First-principles data

Compound; Space group; Functional; E_f [eV per atom]; observed
Ca3GdTi4O12; Pm; r2SCAN+U; -3.48; -
AgBiRuO4; P-1, triclinic; r2SCAN+rVV10; -0.93; -
SrCu2GeSe4; Ama2, orthorhombic; DFT (r2SCAN); -0.81; -
KCuUS3; Cmcm, orthorhombic; DFT (r2SCAN); -1.50; -
MgAg2ZnIn; P3m1, trigonal; DFT (r2SCAN); -0.09; -
V3AuN; Pm-3m, cubic; SevenNet-0 (machine-learned potential); -0.58; -
Hf2FePdCu2Al2; P-4m2; DFT (r2SCAN); -0.45; -
perovskite NaUO3; -; r2SCAN+U; -3.12; formation enthalpy -1495 kJ/mol (at 298 K, by solution calorimetry)
Mg2HfTi2CN4; Immm; DFT (r2SCAN); -1.41; -
Mg3Hg; P63/mmc, hexagonal; DFT (r2SCAN); -0.15; Mg3Hg (phase not stated): formation enthalpy -0.219 eV/atom (298 K, Knudsen effusion mass spectrometry)
Ta2Ni2Ir; P4/mbm, tetragonal; DFT (r2SCAN); -0.46; -
Li2VF6; P42/mnm, tetragonal; hybrid DFT (HSE06); -3.14; -
CdV2O6; Pbcn; HSEsol; -2.17; -
Y2CuS4; P21/c, monoclinic; DFT (r2SCAN); -1.74; -
AcAgOS; P4/nmm, tetragonal; DFT (r2SCAN); -2.22; -
CePt2Sn2; P4/nmm; DFT (r2SCAN); -0.91; -
Ni3PdSb3; Pbcm, orthorhombic; r2SCAN+rVV10; -0.20; -
Co3Ni12Ga; P4/mmm; DFT (r2SCAN); -0.06; -
Ba2Pt6GeAs; R-3m, rhombohedral; DFT (r2SCAN); -0.74; -
Ca2Nd2FeNb3O14; P2/c, monoclinic; DFT (r2SCAN); -3.13; -
Na2SnGeS3; Cm, monoclinic; DFT (r2SCAN); -0.83; -
Bi2NiTeO8; Cmmm; r2SCAN+U; -1.12; -
C28H32CdN2O4P2S4; P-1; r2SCAN+rVV10; -0.19; -
Pt3Rh3Al2; Pmmm, orthorhombic; DFT (r2SCAN); -0.62; -
YLuO3; R-3, rhombohedral; DFT-PBEsol; -3.59; -
HfNbZnC; P-3m1, trigonal; DFT (r2SCAN); -0.52; -
PbWO3; Cmmm, orthorhombic; DFT (r2SCAN); -1.66; -
double perovskite La2MgTiO6; -; r2SCAN+U; -3.62; -
InSb2Te4; R-3m, rhombohedral; r2SCAN+rVV10; -0.19; -
In4Ga3N3As4; R3m, rhombohedral; hybrid DFT (HSE06); -0.01; -
Ni3BiN; I-4m2, tetragonal; r2SCAN+rVV10; 0.18; -
γ-Ag2WO4; Fd-3m, cubic; MS2; -1.17; Ag2WO4 (phase not stated): formation enthalpy -221.2 kcal/mol (298 K)